We ran PBEsol+DMFT on V3TeSe5 (Cm) and found that its calculated band gap is 0.00 eV.
When HgBrI (Cmc2_1) (at 1 GPa) is calculated with HSE06+D3, the calculated band gap is 3.05 eV. In experiments on HgBrI (alloy, Cmc21) at ambient pressure, the band gap is 2.7 eV (approximate absorption edge from UV-vis diffuse reflectance).
When A15 Ti3Pt is calculated with PBEsol+DMFT, the calculated band gap is 0.00 eV. In the lab, it shows a band gap of 0 eV (A15, a metal, no gap).
We ran DFT (r2SCAN) on Sc6PdPt5 (Cmmm) and found that its calculated band gap is 0.00 eV.
We ran hybrid DFT (HSE06) on FrPtTeO6 (P312) and found that its calculated band gap is 1.14 eV.
When CO2 (carbon dioxide) (R-3c) is calculated with optPBE-vdW, the calculated band gap is 6.49 eV.
When Li3CrPu2S6 (C2/m) is calculated with hybrid DFT (HSE06), the calculated band gap is 1.76 eV.
We ran hybrid DFT (HSE06) on ordered Mg0.2Cd0.8O (I4/m) (-2% biaxial strain in the (100) plane) and found that its calculated band gap is 1.27 eV.
When KPb2Cl5 (potassium lead chloride) (P2_1/c) (on the r2SCAN+rVV10 structure) is calculated with evGW0 (remark: it relaxed far from the starting structure), the calculated band gap is 5.84 eV. When it is measured, the band gap is 4.79 eV (monoclinic).
When PdAuNiSn2 (P3m1) (-0.5% biaxial strain in the (10-10) plane) is calculated with hybrid DFT (HSE06), the calculated band gap is 0.00 eV.
When AgPdGaF6 (P42nm) is calculated with hybrid DFT (HSE06), the calculated band gap is 2.63 eV.
We ran PBE0 on CaMgP2Se6 (R3) and found that its calculated band gap is 3.86 eV.